First-principles data

Ti2Se (space group P63/mmc, No. 194), ε_biax = -3.6% in the (0001) plane by DFT-r2SCAN => a-axis length 3.165 angstrom, unit-cell parameter c 11.51 angstrom, volumetric mass density 5.809 g/cm^3, mean NN distance 2.577 angstrom, d_min(Ti–first shell) 2.577 angstrom, distance from Ti to its farthest first-shell neighbor 2.800 angstrom
SrMgCu2Zn2 (space group P-3m1, No. 164) by DFT-r2SCAN => a-axis length 4.308 angstrom, unit-cell parameter c 7.232 angstrom, volumetric mass density 5.282 g/cm^3, mean NN distance 2.687 angstrom
C16H8N2 (space group P-1, No. 2), 3 GPa by r2SCAN+D3(BJ) => a-axis length 3.503 angstrom, lattice constant b 7.945 angstrom, unit-cell parameter c 8.726 angstrom, volumetric mass density 1.665 g/cm^3, mean NN distance 1.167 angstrom, d_min(H–first shell) 1.078 angstrom [experiment: C16H8N2 (P-1): a = 3.798, b = 8.391, c = 9.099 Å (103 K, X-ray diffraction, on the paper's own axes)]
α-ZrSi by DFT-r2SCAN => a-axis length 7.007 angstrom, lattice constant b 3.793 angstrom, unit-cell parameter c 5.316 angstrom, volumetric mass density 5.609 g/cm^3, mean NN distance 2.601 angstrom, average distance from Si to its 9 nearest neighbors 2.717 angstrom [experiment: a = 6.993, b = 3.784, c = 5.3 Å (powder, Debye-Scherrer XRD, on the paper's own axes), density = 5.66 g/cm³ (FeB type)]
Pd3P2S8 (space group P-3m1, No. 164) by BLYP (remark: it relaxed far from the starting structure) => a-axis length 7.506 angstrom, unit-cell parameter c 14.803 angstrom [experiment: a = 6.836, c = 7.239 Å (trigonal, single crystal)]
Pt2AgNiSi4 (space group Pm), +3% biaxial strain in the (001) plane by DFT-r2SCAN => a-axis length 5.677 angstrom, lattice constant b 3.657 angstrom, unit-cell parameter c 5.854 angstrom, volumetric mass density 9.141 g/cm^3, mean NN distance 2.388 angstrom, d_min(Ni–first shell) 2.356 angstrom
GaAl3P2As2 (space group Amm2, No. 38), ε_biax = -1.6% in the (010) plane by DFT-HSE06 => a-axis length 3.882 angstrom, lattice constant b 7.965 angstrom, unit-cell parameter c 10.97 angstrom, volumetric mass density 3.549 g/cm^3, mean NN distance 2.380 angstrom, d_min(Ga–first shell) 2.366 angstrom
ordered Mg0.8Zn0.2O (space group Immm, No. 71), ε_biax = -2% in the (010) plane by DFT-r2SCAN => a-axis length 2.920 angstrom, lattice constant b 4.274 angstrom, unit-cell parameter c 14.60 angstrom, volumetric mass density 4.423 g/cm^3, mean NN distance 2.058 angstrom, d_min(O–first shell) 2.045 angstrom